First-principles data

At the r²SCAN+U level, Ca4U2O9 [P-3c1] shows a U–O nearest-neighbor distance of 2.10 Å and a Ca–O nearest-neighbor distance of 2.33 Å.
According to r²SCAN + SOC, Ca5Si3 [I4/mcm, #140] (remark: The undoped crystal's own electrons and holes change the coefficient by 10 μV/K or more up to 10²¹ per cm³ at 300 K, up to 10²¹ at 600 K and up to 10²¹ at 900 K, and the second set's often at heavier doping and lower temperature too. Those values, of which some even have their sign reversed, hang on the overlap, and on giving electrons and holes the same relaxation time. r2SCAN can close a real gap. HSE06 gives these bands no gap) has a thermoelectric power of the undoped crystal at 300 K with density-of-states scattering of -88 uV/K, a thermoelectric power of the undoped crystal at 600 K with density-of-states scattering of -60 uV/K and a thermoelectric power of the undoped crystal at 900 K with density-of-states scattering of -58 uV/K.
At the DFT-r2SCAN level, MgPd4Pt3 [C2/m] shows a calculated band gap of 0.00 eV.
At the DFT-PBEsol level, MgZn2Cd4O7 [Imm2, #44] shows a formation energy per atom of -1.36 eV atom⁻¹.
At the DFT-r2SCAN level, MnGe2O6 [P42/mnm, #136] shows a highest magnetic moment on any atom of 2.48 μ_B, a saturation magnetic polarisation Js of 0.00 T and an energetic preference for ferromagnetism over the lowest-lying alternative ordering of -1 meV per magnetic atom.
At the DFT-HSE06 level, C12H17ClN4O [P-1, #2] shows a calculated band gap of 4.03 eV.
According to PBEsol on HSE06 bands + SOC, InPS4 [I-4, #82] (+1.5% uniaxial strain along [001]) has an isotropic average of the electron mobility at T = 300 K of 59.01 cm²/Vs, a μn (∥ stress, 300 K) of 49.33 cm²/Vs, a mean transverse electron mobility (⊥ to the loading axis, 300 K) of 63.84 cm²/Vs, a direction-averaged hole drift mobility at 300 K of 19.40 cm²/Vs, a hole mobility parallel to the applied stress at 300 K of 22.69 cm²/Vs and an average μh normal to the stress axis at 300 K of 17.76 cm²/Vs.
At the DFT-r2SCAN level, V2Ru [I4/mmm] shows a formation energy per atom of -0.38 eV atom⁻¹.
According to r²SCAN+rVV10, K-ended cubic perovskite-structured KMgF3(001) covered by V(110) (remark: this method failed a lab check: a work of adhesion's change between two substrates) has an ideal work of separation of 0.39 J m-2, an effective work of adhesion min(W_sep, 2γ_metal) of 0.39 J m-2 and a contact angle of 150 deg.
At the DFT-r2SCAN level, ScPd5Zn2 [I4/mmm] shows a Zn quadrupolar coupling constant CQ (absolute value) of 6.05 MHz and a Zn NQR frequency ν_NQR (highest line) of 1.82 MHz.
According to r²SCAN+rVV10, C26H38N2 [P-1] has a hole effective mass along a direction 17° from [1−11] of 26 m_e and a hole effective mass along a direction 29° from [10−1] of 34 m_e.
According to DFT-r2SCAN, Ta2RhPt6 [C2/m, #12] has a smallest platinum–platinum separation d_min of 2.67 Å, a Ta–Pt nearest-neighbor distance of 2.67 Å and a Ta–Rh nearest-neighbor distance of 2.73 Å.
According to DFT-r2SCAN, ThSi2N4 [Pnma, #62] has a calculated density of 7.73 g/cm³, an energy above the convex hull of competing phases of 478 meV per atom and an E_coh of 5.90 eV atom⁻¹.
At the DFT-r2SCAN level, Cu substituting for Pt in PtGaGe [F-43m] (1 in 8) shows a cell parameter a of 5.944 Å, an average bond length at the dopant site (8 nearest neighbors) of 2.532 Å and a relative change in volume per atom of -1.220 %.
According to r²SCAN + SOC, Zr6VBi2 [P-62m] has a μ_orb of V (spins ∥ c) of -0.023 μ_B and a V orbital moment for magnetization along [210] of -0.033 μ_B.
At the DFT-r2SCAN level, Y3Pd5 [P-62m, #189] shows a DOS at EF of 0.49 per eV per atom.
According to HSE06 + SOC, holes in MgGe2O5 [C2/c] has a Seebeck coefficient α for a doping density of 1e+18/cm³ at 900 K of 830 uV/K, a Seebeck coefficient α for a doping density of 1e+19/cm³ at 900 K of 631 uV/K, a Seebeck coefficient α for a doping density of 1e+20/cm³ at 900 K of 433 uV/K and a Seebeck coefficient α for a doping density of 1e+21/cm³ at 900 K of 237 uV/K.
At the DFT-r2SCAN level, ZnSO4 [I-4] shows a mean Bader charge on zinc atoms of 1.45 e, a mean Bader charge on sulfur atoms of 4.10 e and a mean Bader charge on oxygen atoms of -1.39 e.
At the r²SCAN, harmonic level, BiNbO4 [P3] shows a r2SCAN wavenumber of the lowest Γ-point optical phonon (negative when imaginary) of 85 cm⁻¹, a r2SCAN maximum zone-center phonon frequency without the nonanalytic correction of 852 cm⁻¹, an ω_min at cell-doubling q-points (r2SCAN, negative if imaginary) of -73 cm⁻¹, a largest imaginary phonon frequency (r2SCAN, given as negative, 0 if none) of -73 cm⁻¹ and a highest phonon frequency calculated with r2SCAN of 941 cm⁻¹. In the lab, BiNbO4 (Pnna) shows a highest zone-centre phonon of 894 cm⁻¹ (powder, Raman scattering at room temperature).
At the DFT-r2SCAN level, a complex of a C-on-O substitution and the K interstitial in low quartz (SiO2) (remark: C_O–K_i(+3) may not be converged; C_O–K_i(+2) may not be converged; the host may rearrange around C_O–K_i(+3)) shows a triple donor level (+3/+2) above Ev of -0.01 eV.
According to DFT-r2SCAN, WGeAs [C2/m, #12] has a maximum ρλ over the transport axes of 141 ×10⁻¹⁶ Ω m².
At the HSE06 + SOC level, electron transport in Hg2SeS [I-42d, #122] shows a highest power factor normalised by the relaxation time at 300 K of 0.47 ×10¹⁰ W/(m K² s), a highest power factor normalised by the relaxation time at 600 K of 1.7 ×10¹⁰ W/(m K² s) and a highest power factor normalised by the relaxation time at 900 K of 3.5 ×10¹⁰ W/(m K² s).
At the r²SCAN+rVV10 level, La2GaSb [Cmcm] shows an interband part of Im ε(ω) at a photon energy of 0.5 eV of 14, an interband part of Im ε(ω) at a photon energy of 0.75 eV of 12, an interband part of Im ε(ω) at a photon energy of 1 eV of 14, an interband part of Im ε(ω) at a photon energy of 1.25 eV of 14, an interband part of Im ε(ω) at a photon energy of 1.5 eV of 12 and an interband part of Im ε(ω) at a photon energy of 2 eV of 15.
According to r²SCAN+rVV10, Ag2AlSbTe4 [I-4, #82] has an EFG tensor eigenvalue Vzz for Al of 0.37 ×10²¹ V/m², an EFG asymmetry parameter η at the Al site of 0.00, an Al quadrupolar coupling constant CQ (absolute value) of 1.30 MHz, an Al NQR frequency ν_NQR (highest line) of 0.390 MHz, an EFG tensor eigenvalue Vzz for Sb of -1.51 ×10²¹ V/m² and an EFG asymmetry parameter η at the Sb site of 0.00.
According to DFT (LDA), Sn3P4 [P-43m, #215] (+1.6% biaxial strain in the (111) plane) has a volume per atom of 24.5 Å³ per atom.
According to r²SCAN+rVV10, Rb3Ba2UTe6 [C2/m, #12] has a ΔE to next VB (same spin) of 0.01 eV.
At the DFT-r2SCAN level, HfNiRhIr [Pmmm, #47] shows a Hf–Rh nearest-neighbor distance of 2.71 Å and a Ni–Ir nearest-neighbor distance of 2.71 Å.
According to phonons alone in r²SCAN, at 300 K, Sc3ON [Fddd, #70] (spin-orbit: if heavy) has a phonon contribution to the electrical resistivity at 300 K of 42.19 μΩ cm and an electron mean free path λ (300 K) of 6.0 nm.
At the DFT-r2SCAN level, Ga2Al4O9 [C2/m, #12] shows a G-modulus of 101 GPa and a Young's modulus E of 259 GPa.
At the DFT-r2SCAN level, LaPdP [P63/mmc, #194] shows a phonon free energy at 50 K of 27 meV per atom, a phonon free energy at 100 K of 22 meV per atom, a phonon free energy at 200 K of 0.0 meV per atom, a phonon free energy at 298 K of -33 meV per atom, a phonon free energy at 600 K of -178 meV per atom and a phonon free energy at 1000 K of -430 meV per atom.
At the DFT-r2SCAN level, BaBe2P2 [I4/mmm, #139] shows an electron band mass of 0.52 m_e.
At the DFT-PBEsol level, TiAgAl3 [P3m1, #156] shows a density of states within about 0.2 eV of the Fermi energy of 0.637 states/eV per atom.